Computed values

compound & symmetry & system & method & remark & result & observed \\
\hline
Rb2HAsO4·6H2O & Cc & - & DFT (r2SCAN) & - & atomic volume 11.1 Å³ per atom & - \\
CdSbO$_{2}$F & P2$_{1}$/m & - & r²SCAN+rVV10 shifted to the HSE06 gap & - & principal refractive index at 589 nm (10° from a) 1.99; refractive index at 589 nm approximately along c* 2.07; refractive index along the b axis at 589 nm 2.11 & - \\
Cs$_{3}$W$_{2}$Cl$_{9}$ & P6$_{3}$/mmc & (10$\bar{1}$0) surface plane, a half layer of CsCl termination above 2 Cl, CsW, Cl, 2 Cl, Cl, CsW, 2 Cl, CsCl and 2 Cl & r²SCAN+U+rVV10 & - & direction-averaged surface stress (tensile positive) 0.0 N/m & - \\
Li$_{2}$HoBiS$_{4}$ & P2/m & - & r²SCAN shifted to the HSE06 gap & - & refractive index n (λ → ∞) 2.67; electronic contribution to the dielectric constant 7.11; real part of the complex refractive index at 589 nm 2.88; static electronic birefringence 0.134; birefringence Δn at 589 nm 0.172; Abbe number 10 & - \\
VMnB & P$\bar{6}$2m & - & DFT (r2SCAN) & - & product of resistivity and electron mean free path along the least favourable axis 37.4 ×10⁻¹⁶ Ω m² & - \\
K$_{5}$Na$_{3}$Mo$_{4}$O$_{16}$ & P1 & - & DFT (r2SCAN) & - & energy above the convex hull 6 meV/atom; cohesive energy 4.95 eV per atom; density 3.25 g cm⁻³ & - \\
β-CrPO4 & Cmcm & spins alternating (010) planes & DFT-PBEsol & - & atomic volume 10.2 Å³ per atom & CrPO4 (Imma): volume 11.74 Å³/atom (diffraction) \\
SrNiAl$_{3}$ & Pnma & - & DFT (r2SCAN) & - & compression modulus 71 GPa & - \\
BaAg2Al3 & P6/mmm & - & DFT-PBEsol & - & minimum optical phonon frequency ω$_{min}$ at the Γ point (imaginary modes negative) 89.54 cm-1; basal-plane ρ$_{e}$-ph at 300 K 19.59 micro-ohm cm; phonon resistivity ρ$_{ph}$ parallel to c at T = 300 K 12.65 micro-ohm cm; λ$_{e}$-ph 0.369; electronic mean free path ℓ at 300 K 10.30 nm & - \\
Cu$_{2}$CdSnSeS$_{3}$ & Cm & p-type carriers & HSE06+SOC & - & thermopower at 900 K for a doping level of 1e+18 cm⁻³ 667 uV/K; thermopower at 900 K for a doping level of 1e+19 cm⁻³ 528 uV/K; thermopower at 900 K for a doping level of 1e+20 cm⁻³ 334 uV/K; thermopower at 900 K for a doping level of 1e+21 cm⁻³ 155 uV/K & - \\
C$_{5}$H$_{6}$S$_{4}$ & C2/c & - & r²SCAN+rVV10 & - & effective mass of holes in the b direction 9.1 m_e; effective mass of holes at 18° to the c-axis 11 m_e; m$_{h}$* (18° from a*) 16 m_e & - \\
SrCaNI & R$\bar{3}$m & - & DFT (LDA) & - & ΔH$_{f}$ -1.72 eV per atom & - \\
ScCdNi$_{4}$ & F$\bar{4}$3m & +2% uniaxial deformation along [001] & DFT (r2SCAN) & - & density 8.181 g cm⁻³; average distance from each atom to its closest neighbor 2.527 Å; minimum first-shell distance around Ni 2.384 Å; longest Ni–neighbour distance in the first coordination sphere 2.435 Å; mean strain normal to the load axis -0.624 % & - \\
Rb$_{3}$PS$_{4}$ & Pnma & - & r²SCAN+rVV10 & - & B/G ratio 2.20; v$_{l}$ 3.38 km/s; transverse speed of sound 1.80 km/s; mean sound velocity v$_{m}$ 2.01 km/s; Θ$_{D}$ 194 K; minimum lattice thermal conductivity 0.41 W m⁻¹ K⁻¹ & - \\
Cu$_{2}$Ga$_{2}$TeS$_{3}$ & C2 & Ga vacancy & r²SCAN with HSE06 band edges & further charges may be stable & unpaired electron number in the q = +1 state 0.00; unpaired electron number in the q = -2 state 1; unpaired electron number in the q = -3 state 0.00 & - \\
Ge$_{2}$Bi$_{2}$Te$_{5}$ & P1 & P1 ordering, 56% unlike pairs & DFT (LDA) & doubtful: it includes the strain energy of another functional's geometry & ΔH$_{f}$ -0.08 eV per atom & Ge2Bi2Te5 (P-3m1): formation enthalpy -210 kJ/mol (powder, 298 K, EMF of concentration cells) \\
Ga$_{2}$S$_{3}$ & Cmc2$_{1}$ & calculated at 300 K & r²SCAN+rVV10 & - & v$_{median}$ of heat carriers along the axis of smallest κ 1.8 km/s; median relaxation time of heat-carrying phonons along the lowest-κ direction 43 ps & - \\
HfTa$_{7}$Nb$_{8}$C$_{16}$ & P$\bar{1}$ & - & DFT (r2SCAN) & - & shear modulus 222 GPa; Young's modulus of elasticity 541 GPa & - \\
LaInO$_{3}$ & P6$_{3}$cm & - & DFT (r2SCAN) & - & average electron effective mass 0.44 m_e & - \\
Cu6ZnIn & Pmm2 & - & DFT (r2SCAN) & - & d$_{NN}$(Cu–Cu) 2.52 Å; NN Cu–Zn separation 2.58 Å; NN Cu–In separation 2.66 Å & - \\
Ag2GeSiTe4 & Fmm2 & - & r²SCAN+rVV10 shifted to the HSE06 gap & - & calculated onset energy in excess of the band gap E$_{g}$ 0.77 eV; direct optical absorption onset E$_{onset}$ at 10 μm⁻¹ 1.48 eV; limiting efficiency of a 0.5-micrometre-thick solar cell based on the direct absorption spectrum 8.9 % & - \\
SrPt$_{2}$InGe & P4/nmm & (111) surface plane & DFT (r2SCAN) & - & surface energy σ 0.90 J/m² & - \\
BeCdGe$_{2}$As$_{4}$ & I$\bar{4}$ & - & PET-MAD-S 1.6 (machine-learned potential) & - & Hill shear modulus 37.01 GPa; aggregate Young's modulus Y (VRH) 93.41 GPa; highest Γ-point phonon frequency of the simulation cell 480.6 cm-1; mixing enthalpy with respect to I$\bar{4}$2d CdGeAs$_{2}$ and I$\bar{4}$2d BeGeAs$_{2}$ 32.31 meV/atom; Voigt-Reuss-Hill Poisson ratio ν$_{VRH}$ 0.262; polycrystalline longitudinal sound velocity 4.688 km/s & - \\
BaSb$_{2}$B$_{2}$O$_{7}$ & R32 & (10$\bar{1}$4) surface plane & DFT (r2SCAN) & - & surface energy σ 0.45 J/m² & - \\
LiCa$_{3}$SbO$_{6}$ & R$\bar{3}$c & - & DFT (r2SCAN) & - & electron Fröhlich coupling constant 2.31; electron-polaron binding energy E$_{b}$ 153 meV; electron polaron effective mass 0.73 m_e; average ħω_LO 64 meV & - \\
Ca$_{2}$PdGe & P2$_{1}$/m & - & DFT (r2SCAN) & - & ħω_p 2.10 eV; rms electron group velocity at E$_{F}$ 4.15 ×10⁵ m/s; ρ$_{0λ}$ product 50.3 ×10⁻¹⁶ Ω m²; smallest intraband plasma frequency 0.95 eV; ω$_{p}$,max 3.26 eV; electrical resistivity times electron mean free path (ρ·λ) for transport along the best axis 22.4 ×10⁻¹⁶ Ω m² & - \\
AuIn$_{5}$Se$_{8}$ & C2 & - & r²SCAN+rVV10 & - & density 5.92 g cm⁻³ & - \\
P63/mmc Co(10-10) on P4/mbm YB4(100) & - & - & r²SCAN+rVV10 & - & work of separation W$_{sep}$ 3.44 J/m²; shortest interfacial contact distance 2.06 Å; Φ(Co) − Φ(YB$_{4}$) 1.01 eV & - \\
Nb9O21(AsO4) & C2 & - & r²SCAN+rVV10 & - & ΔH$_{f}$ -2.77 eV per atom & - \\
La$_{3}$SbS$_{6}$ & Cmc2$_{1}$ & S vacancy, Wyckoff 8b, (x, y, z) = (0.16, 0.24, 0.78) & DD-RSH-CAM & further charges may be stable & transition level ε(2+/0) measured from the VBM 1.12 eV; transition level ε(2+/0) measured down from the CBM 1.07 eV & - \\
SrLa$_{4}$Te$_{5}$ & I4/mmm & - & r²SCAN+rVV10 & - & La 5d electron count per atom (filled states) 2.2; La 4f electron count per atom (filled states) 0.2; centre of gravity of the occupied La 4f states with respect to the Fermi energy -1.99 eV; Te 5s electron count per atom (filled states) 1.6; centre of gravity of the occupied Te 5s states with respect to the Fermi energy -12.22 eV; Te 5p electron count per atom (filled states) 4.6 & - \\
InAl$_{3}$P$_{4}$ & P$\bar{4}$3m & native Al interstitial, at the chemical potential limit most favorable to the defect & r²SCAN with HSE06 band edges & further charges may be stable & defect formation energy at the valence band maximum (q = +3) -0.32 eV; defect formation energy at the valence band maximum (q = +2) 0.94 eV; defect formation energy at the valence band maximum (q = +1) 2.75 eV; defect formation energy at the valence band maximum (q = 0) 5.08 eV & - \\